DFT results

Within PET-OMat-S (machine-learned potential), MoTaC₂ (space group P3̄m1) is found to have an elastic stiffness constant C44 of 191.1 GPa, a VRH Poisson's ratio of 0.259, a polycrystalline P-wave velocity of 6.814 km/s, a vt (polycrystal) of 3.887 km/s and a Debye temperature from elastic constants of 576.1 K.
NiPtAl (space group I4mm) was studied in PET-OMat-S (machine-learned potential), where its elastic stiffness constant C44 equals 101.1 GPa, its VRH Poisson's ratio equals 0.345, its polycrystalline P-wave velocity equals 4.753 km/s, its vt (polycrystal) equals 2.312 km/s and its Debye temperature from elastic constants equals 327.1 K.
LaMg₂Ge₂ (space group P3̄m1) was studied in MACE-MPA-0 (machine-learned potential), where its elastic stiffness constant C44 equals 23.51 GPa, its VRH Poisson's ratio equals 0.259, its polycrystalline P-wave velocity equals 4.254 km/s, its vt (polycrystal) equals 2.425 km/s and its Debye temperature from elastic constants equals 272.9 K.
Pd₂ZrSi₂ (space group I4/mmm) was studied in PET-OMAD-S (machine-learned potential), where its elastic stiffness constant C44 equals 71.52 GPa, its VRH Poisson's ratio equals 0.341, its polycrystalline P-wave velocity equals 5.651 km/s, its vt (polycrystal) equals 2.777 km/s and its Debye temperature from elastic constants equals 372.5 K.
Within PET-OMAD-S (machine-learned potential), ruthenium (at 4.5 GPa) is found to have an elastic stiffness constant C44 of 182.3 GPa, a VRH Poisson's ratio of 0.256, a polycrystalline P-wave velocity of 6.921 km/s, a vt (polycrystal) of 3.965 km/s and a Debye temperature from elastic constants of 555.9 K. When Ru (P63/mmc) at ambient pressure is measured, the longitudinal speed of sound is 6.75 km/s (single crystal) and the Debye temperature is 555 K (compiled low-temperature limit). When Ru (hcp, P63/mmc) at ambient pressure is measured, the C44 is 180.6 GPa, the Poisson's ratio is 0.25 (298 K, annealed) and the transverse speed of sound is 3740 m/s.
hexagonal magnesium diboride was studied in r2SCAN (remark: doubtful), where its elastic stiffness constant C44 equals 74.96 GPa and its VRH Poisson's ratio equals 0.172. In experiments on it, the Poisson's ratio is 0.183 (ceramic, resonant ultrasound spectroscopy).
zinc selenide was studied in PBEsol, where its elastic stiffness constant C44 equals 39.61 GPa, its VRH Poisson's ratio equals 0.310, its polycrystalline P-wave velocity equals 4.404 km/s, its vt (polycrystal) equals 2.312 km/s and its Debye temperature from elastic constants equals 273.5 K. When ZnSe (F-43m) is measured, the C44 is 44.05 GPa (cubic, single crystal, 298 K, constant E), the Poisson's ratio is 0.28 (sphalerite, CVD material), the longitudinal speed of sound is 4.37 km/s, the transverse speed of sound is 2.46 km/s and the Debye temperature is 278.5 K (from elastic constants, ultrasonic elastic constants at low temperature).
matlockite-type BaFI (space group P4/nmm) was studied in PET-OMAD-S (machine-learned potential), where its elastic stiffness constant C44 equals 17.96 GPa, its VRH Poisson's ratio equals 0.307, its polycrystalline P-wave velocity equals 2.884 km/s, its vt (polycrystal) equals 1.521 km/s and its Debye temperature from elastic constants equals 166.8 K. Experiment gives it a C44 of 19.2 GPa (sound velocities).
Within PET-OMat-S (machine-learned potential), Ti₂VC₂N (space group I4mm) is found to have an elastic stiffness constant C44 of 159.8 GPa, a VRH Poisson's ratio of 0.227, a polycrystalline P-wave velocity of 9.714 km/s, a vt (polycrystal) of 5.775 km/s and a Debye temperature from elastic constants of 895.1 K.
LaScB₂Se₆ (space group R3̄) was studied in MACE-MPA-0 (machine-learned potential), where its elastic stiffness constant C44 equals 16.32 GPa, its VRH Poisson's ratio equals 0.358, its polycrystalline P-wave velocity equals 4.046 km/s, its vt (polycrystal) equals 1.905 km/s and its Debye temperature from elastic constants equals 216.2 K.
stannite copper zinc germanium selenide (space group I4̄2m) was studied in PET-OMAD-S (machine-learned potential), where its elastic stiffness constant C44 equals 37.99 GPa, its VRH Poisson's ratio equals 0.326, its polycrystalline P-wave velocity equals 4.254 km/s, its vt (polycrystal) equals 2.163 km/s and its Debye temperature from elastic constants equals 260.1 K. Experimentally, it has a Debye temperature of 260 K (polycrystal, from elastic constants, from ultrasonic pulse-echo speeds of sound).
VNbCB (space group P3m1) was studied in PET-MAD-S 1.6 (machine-learned potential), where its elastic stiffness constant C44 equals 206.3 GPa, its VRH Poisson's ratio equals 0.220, its polycrystalline P-wave velocity equals 8.627 km/s, its vt (polycrystal) equals 5.169 km/s and its Debye temperature from elastic constants equals 777.2 K.
body-centered cubic sodium was studied in LDA, where its elastic stiffness constant C44 equals 7.09 GPa and its VRH Poisson's ratio equals 0.348. As measured, it has a C44 of 4.2 GPa (300 K) and a Poisson's ratio of 0.361 (Voigt-Reuss-Hill average of measured elastic constants).
Within PET-OMAD-S (machine-learned potential), LiBaSb (space group P63/mmc) is found to have an elastic stiffness constant C44 of 25.50 GPa, a VRH Poisson's ratio of 0.197, a polycrystalline P-wave velocity of 3.599 km/s, a vt (polycrystal) of 2.211 km/s and a Debye temperature from elastic constants of 231.9 K.
Within r²SCAN+rVV10, diamond-structure lead is found to have an elastic stiffness constant C44 of 13.72 GPa, a VRH Poisson's ratio of 0.363, a polycrystalline P-wave velocity of 2.308 km/s, a vt (polycrystal) of 1.069 km/s and a Debye temperature from elastic constants of 104.1 K. Measurements on Pb (Fm-3m) find a Poisson's ratio of 0.44 (cast) and a transverse speed of sound of 700 m/s (293 K). Measurements on Pb (phase not stated) find a longitudinal speed of sound of 2.16 km/s (bulk (plate) velocity, annealed) and a Debye temperature of 88 K (14 to 573 K, calorimetric, mean value fitted over temperature range).
NaN3 (space group R-3m) was studied in PBEsol, where its elastic stiffness constant C44 equals -0.67 GPa.
Within PET-OMAD-S (machine-learned potential), RuCoNiAl3 (space group P4mm) is found to have an elastic stiffness constant C44 of 118.8 GPa, a VRH Poisson's ratio of 0.272, a polycrystalline P-wave velocity of 6.689 km/s, a vt (polycrystal) of 3.745 km/s and a Debye temperature from elastic constants of 540.5 K.
BAlP₂ (space group P4̄m2) was studied in PET-OMAD-S (machine-learned potential), where its elastic stiffness constant C44 equals 76.14 GPa, its VRH Poisson's ratio equals 0.269, its empirical Vickers hardness estimate equals 9.162 GPa, its polycrystalline P-wave velocity equals 8.525 km/s, its vt (polycrystal) equals 4.792 km/s and its Debye temperature from elastic constants equals 634.4 K.
TiNbN₂ (space group P6̄m2) was studied in PET-OMat-S (machine-learned potential), where its elastic stiffness constant C44 equals 154.6 GPa, its VRH Poisson's ratio equals 0.228, its polycrystalline P-wave velocity equals 8.905 km/s, its vt (polycrystal) equals 5.285 km/s and its Debye temperature from elastic constants equals 795.9 K.
NbAlC₂ (space group P3m1) was studied in PBEsol, where its elastic stiffness constant C44 equals 103.3 GPa, its VRH Poisson's ratio equals 0.338, its polycrystalline P-wave velocity equals 7.619 km/s, its vt (polycrystal) equals 3.770 km/s and its Debye temperature from elastic constants equals 546.6 K.
Within PBEsol, sphalerite (zinc sulfide) (at 7.5 GPa) is found to have an elastic stiffness constant C44 of 47.59 GPa, a VRH Poisson's ratio of 0.367, a polycrystalline P-wave velocity of 5.833 km/s, a vt (polycrystal) of 2.676 km/s and a Debye temperature from elastic constants of 344.4 K. When ZnS (F-43m) at ambient pressure is measured, the longitudinal speed of sound is 5.398 km/s (295 K, Voigt-Reuss-Hill average of measured elastic constants) and the transverse speed of sound is 2.78 km/s (from the shear modulus and density). When ZnS (sphalerite, F-43m) at ambient pressure is measured, the C44 is 43.6 GPa (single crystal, 298 K) and the Poisson's ratio is 0.29 (CVD material). When ZnS (zinc blende, F-43m) at ambient pressure is measured, the Debye temperature is 350 K (from elastic constants).
Within RPBE, AuGa2 (space group Fm-3m) (on the lattice of PtGa2) is found to have an elastic stiffness constant C44 of 23.56 GPa, a VRH Poisson's ratio of 0.425, a polycrystalline P-wave velocity of 3.570 km/s, a vt (polycrystal) of 1.288 km/s and a Debye temperature from elastic constants of 164.6 K. Experiment gives unstrained AuGa2 (CaF2 type, Fm-3m) a Debye temperature of 192 K (calorimetric, from 1.4-4.2 K heat capacity, low-temperature calorimetry).
Within PBEsol, CaGaSiH (space group P3m1) is found to have an elastic stiffness constant C44 of 40.99 GPa, a VRH Poisson's ratio of 0.197, a polycrystalline P-wave velocity of 5.838 km/s, a vt (polycrystal) of 3.587 km/s and a Debye temperature from elastic constants of 463.1 K.
La₂PtAgGe₂ (space group P6̄m2) was studied in PET-OMAD-S (machine-learned potential), where its elastic stiffness constant C44 equals 34.71 GPa.
Zn₂HgSeTe₂ (space group I4̄m2) was studied in Stillinger-Weber (force field), where its elastic stiffness constant C44 equals 27.55 GPa, its VRH Poisson's ratio equals 0.336, its polycrystalline P-wave velocity equals 3.565 km/s, its vt (polycrystal) equals 1.772 km/s and its Debye temperature from elastic constants equals 194.9 K.
rutile zinc fluoride (space group P4₂/mnm) was studied in PBEsol, where its elastic stiffness constant C44 equals 34.48 GPa, its frequency of the highest optical mode at Γ in the computed cell equals 507.4 cm^-1, its VRH Poisson's ratio equals 0.356, its polycrystalline P-wave velocity equals 5.698 km/s, its vt (polycrystal) equals 2.694 km/s and its Debye temperature from elastic constants equals 398.0 K. In experiments on it, the C44 is 39.5 GPa, the Poisson's ratio is 0.341 (rutile, 298 K, Hill average of single-crystal constants, ultrasonic pulse), the longitudinal speed of sound is 5.643 km/s (rutile, 296 K, isotropic Hill average from single-crystal elastic constants, ultrasonic pulse), the transverse speed of sound is 2.82 km/s (rutile, 296 K, isotropic Hill average from single-crystal elastic constants, ultrasonic pulse) and the Debye temperature is 294 K (rutile, from Moessbauer effect, Zn-67 Moessbauer).
rutile SnO2 (space group P42/mnm) (started as Pnnm) was studied in PET-OMAD-S (machine-learned potential), where its elastic stiffness constant C44 equals 87.47 GPa, its ΔE relative to the rutile structure equals 0.000 meV atom⁻¹ and its VRH Poisson's ratio equals 0.381. When it is measured, the C44 is 103 GPa (single crystal, ultrasonic pulse superposition) and the Poisson's ratio is 0.291 (polycrystal, 293 K).
Within LDA, half-Heusler HfPtGe is found to have an elastic stiffness constant C44 of 85.90 GPa, a VRH Poisson's ratio of 0.329, a polycrystalline P-wave velocity of 4.468 km/s, a vt (polycrystal) of 2.256 km/s and a Debye temperature from elastic constants of 284.2 K.
rock-salt sodium fluoride was studied in PBEsol, where its elastic stiffness constant C44 equals 26.87 GPa, its VRH Poisson's ratio equals 0.234, its polycrystalline P-wave velocity equals 5.728 km/s, its vt (polycrystal) equals 3.374 km/s and its Debye temperature from elastic constants equals 481.1 K. In the lab, it shows a C44 of 27.94 GPa (300 K), a Poisson's ratio of 0.236 (NaCl structure, polycrystal, 298 K, Voigt-Reuss-Hill average of single-crystal constants, from single-crystal elastic constants), a longitudinal speed of sound of 5.663 km/s (NaCl structure, polycrystal, derived from elastic constants and density, VRH average), a transverse speed of sound of 3.323 km/s (NaCl structure, polycrystal, derived from elastic constants and density, VRH average) and a Debye temperature of 492 K (NaCl structure, 298 K, from elastic constants).
magnesite (magnesium carbonate) was studied in PBEsol, where its elastic stiffness constant C44 equals 56.17 GPa, its frequency of the highest optical mode at Γ in the computed cell equals 1448 cm^-1, its VRH Poisson's ratio equals 0.253, its polycrystalline P-wave velocity equals 8.214 km/s, its vt (polycrystal) equals 4.724 km/s and its Debye temperature from elastic constants equals 743.2 K. In experiments on it, the C44 is 54.8 GPa (magnesite, 298 K), the Poisson's ratio is 0.251 (calcite type, 298 K, Hill average of single-crystal stiffnesses, ultrasonic pulse), the longitudinal speed of sound is 8.241 km/s (calcite type, 298 K, Hill average of single-crystal stiffnesses, ultrasonic pulse), the transverse speed of sound is 4.75 km/s (magnesite) and the Debye temperature is 746.8 K (single crystal, 298 K, from elastic constants, Hill average from single-crystal elastic constants, ultrasonic pulse).
InGaAlP₃ (space group P3m1) was studied in PET-OMAD-S (machine-learned potential), where its elastic stiffness constant C44 equals 31.43 GPa, its VRH Poisson's ratio equals 0.289, its empirical Vickers hardness estimate equals 5.500 GPa, its polycrystalline P-wave velocity equals 5.651 km/s, its vt (polycrystal) equals 3.079 km/s and its Debye temperature from elastic constants equals 365.3 K.
scandium bismuthide (space group Fm3̄m) (on the lattice of ScSb) was studied in PBE, where its elastic stiffness constant C44 equals 20.47 GPa, its VRH Poisson's ratio equals 0.302, its polycrystalline P-wave velocity equals 3.931 km/s, its vt (polycrystal) equals 2.095 km/s and its Debye temperature from elastic constants equals 236.9 K.